Simulation summary

| crystal | symmetry | case | method | remark | result | experimental value |
|---|---|---|---|---|---|---|
| hexagonal ZnIn2S4 | P-3m1 | - | DD-r²SCANH with spin-orbit coupling | - | DD-r²SCANH direct–fundamental gap difference E_g,dir − E_g 0.00 eV | - |
| gamma-indium(III) selenide | - | neutral V(Se), under Se-rich growth conditions, 6a site at x = 0.07, y = 0.35, z = 0.15 | r²SCAN+rVV10 | - | formation energy without structural relaxation 2.86 eV; ΔM_tot 0.0 μ_B | - |
| tetragonal gadolinium cuprate | I4/mmm | neutral V(Cu), μ_Cu at the Cu-rich limit | DFT-r2SCAN | - | defect formation enthalpy ΔH_f 1.77 eV | - |
| tetragonal BaCo2C2 | I4/mmm | - | AM05 | - | near-Fermi-level density of states (DOS, window half-width ≈ 0.2 eV) 0.315 states/eV per atom | - |
| RbTbSe2 | R-3m | - | r²SCAN+rVV10 | - | volume 30.3 Å³/atom | volume 30.37 Å³/atom (153 K, diffraction) |
| R-3m PtCoO2(01-12) on top of I-42d CdSnP2(100) | - | - | r²SCAN+rVV10 | - | minimum interfacial distance 2.19 Å; interfacial dipole 0.434 eV | - |
| Y3GeTe2 | C2/c | - | r²SCAN+rVV10 | - | electron occupation of the 4d subshell per yttrium atom 2.1; electron occupation of the 4s subshell per germanium atom 1.4; normalized first moment of the occupied Ge 4s projected density of states about E_F -8.48 eV; electron occupation of the 4p subshell per germanium atom 3.3; normalized first moment of the occupied Ge 4p projected density of states about E_F -2.01 eV; electron occupation of the 5s subshell per tellurium atom 1.6 | - |
| trigonal Ba3Te2Se | P-3m1 | calculated at 600 K | r²SCAN+rVV10 | - | phonon thermal conductivity (κ_ph) 2.3 W m-1 K-1; monoisotopic lattice thermal conductivity 2.3 W m-1 K-1; κ_lat (grain size 100 nm) 1.9 W m-1 K-1; lattice component of thermal diffusivity 2.3 mm²/s; C_V 1.01 MJ/(m³ K); C_v-weighted anharmonic phonon linewidth as % of frequency 2.7 | - |
| hexagonal NbCu3 | P63/mmc | - | DFT-PBEsol | - | softest optical mode frequency at q = 0 (negative if unstable) -48.73 cm⁻¹ | - |
| tetragonal AgIn2PSe2 | I-4m2 | - | HSE06+SOC | - | undoped Seebeck coefficient at 600 K -516 μV/K; undoped Seebeck coefficient at 900 K -341 μV/K | - |
| monoclinic C4H12N6NiS2 | P21/c | - | r²SCAN+rVV10 | - | V_zz at the Ni nucleus -16.8 ×10²¹ V/m²; electric field gradient asymmetry η at the nickel nucleus 0.39; Ni NQCC (absolute value) 65.9 MHz; maximum nickel nuclear quadrupole resonance (NQR) frequency 33.8 MHz; V_zz at the S nucleus 19.2 ×10²¹ V/m²; electric field gradient asymmetry η at the sulfur nucleus 0.34 | - |
| rhombohedral La2MgNiO6 | R-3 | La(Mg), at the defect's most favorable μ limit | r²SCAN with HSE06 band edges | further charges may be stable | formation energy (E_F = E_g/2) 2.81 eV | - |